Simulation summary

* Zn6P5 [R-3c]: DFT-HSE06 calculated electronic band gap 0.00 eV
* Ga2ZnHf [P4/mmm]: DFT (LDA) calculated electronic band gap 0.00 eV
* ZnAgAu2 [P4/mmm], at 3 GPa: HISS calculated electronic band gap 0.00 eV
* molybdenum trioxide [R3c]: DFT-HSE06 calculated electronic band gap 3.69 eV [observed: MoO3 (Pnma): optical gap = 3.05 eV (approximate)]
* Sn2VS5Se [P3m1], on the lattice of ZrSn2S5Se: BEEF-vdW (remark: doubtful: it relaxed to a cell whose proportions differ from the given one's by over 8%) calculated electronic band gap 0.00 eV
* Np2ZnRb2S6 [C2/m]: DFT-HSE06 calculated electronic band gap 2.46 eV
* BeCdHgSe3 [P3m1], -1% biaxial strain in the (0001) plane: DFT-HSE06 calculated electronic band gap 1.18 eV
* MgIn2SnSb4 [P-42m]: DFT-HSE06 calculated electronic band gap 0.28 eV
* CdHg2Te3 [Imm2]: HSE06+D3 calculated electronic band gap 0.57 eV
* LaIn3Bi2 [C2/c], (001) surface, 9.2 Å film: DFT-HSE06 calculated electronic band gap 0.00 eV
* Sn3RhLa [I4mm]: DFT-r2SCAN calculated electronic band gap 0.00 eV
* Hf2ON2 [P1]: DFT-HSE06 calculated electronic band gap 3.07 eV
* Sr2Mn2CmO7 [I4/mmm]: DFT-HSE06 calculated electronic band gap 0.00 eV
* Au6SrSi2 [P4/mmm]: DFT-HSE06 calculated electronic band gap 0.00 eV
* KAg2MoBr8 [P-1]: DFT-HSE06 calculated electronic band gap 0.16 eV
* C9H17NO6 [P21]: DFT-HSE06 calculated electronic band gap 6.50 eV
* MoTaCN [P3m1], P3m1 order with 12% unlike pairs: r²SCAN-L calculated electronic band gap 0.00 eV
* Sr2U3S8 [C2/m]: DFT-HSE06 calculated electronic band gap 2.06 eV
* Cu9Au2Pd [P-3m1]: DFT-HSE06 calculated electronic band gap 0.00 eV
* InNi3As [Pbcm]: DFT-HSE06 calculated electronic band gap 0.00 eV
* Al2PAs [P-4m2]: DFT-HSE06 calculated electronic band gap 2.15 eV
* Bi2InCdRb [I-4m2]: DFT-HSE06 calculated electronic band gap 0.00 eV
* InAg4Sc5(110) slab [P4/mmm], 4.8 Å film: DFT-HSE06 calculated electronic band gap 0.00 eV
* Mg2CdZn2O5 [R3m]: PBEsol0 calculated electronic band gap 3.07 eV
* titanium nitride iodide [P4/nmm]: LDA+U calculated electronic band gap 0.22 eV
* NaCsPH [P3m1], at 2 GPa: optB88-vdW calculated electronic band gap 1.43 eV
* KPrSe2O8 [P21/c]: DFT-HSE06 (remark: 4f levels left out) calculated electronic band gap 5.88 eV
* SbAsTe3 [C2/m], start: HSE06: G0W0 from HSE06 with spin-orbit coupling calculated electronic band gap 0.46 eV
* PdCu [Pnma]: DFT-PBEsol calculated electronic band gap 0.00 eV [observed: PdCu (Pm-3m): band gap = 0 eV (metallic, no gap)]
* CuMgKS2 [P2/c], +3% shear strain between [001] and [010]: DFT-HSE06 calculated electronic band gap 3.66 eV
* Ga3PdNi2Mg3 [P-6]: DFT-HSE06 calculated electronic band gap 0.00 eV
* Mo2WTe6 [C2/m]: DFT-r2SCAN calculated electronic band gap 0.00 eV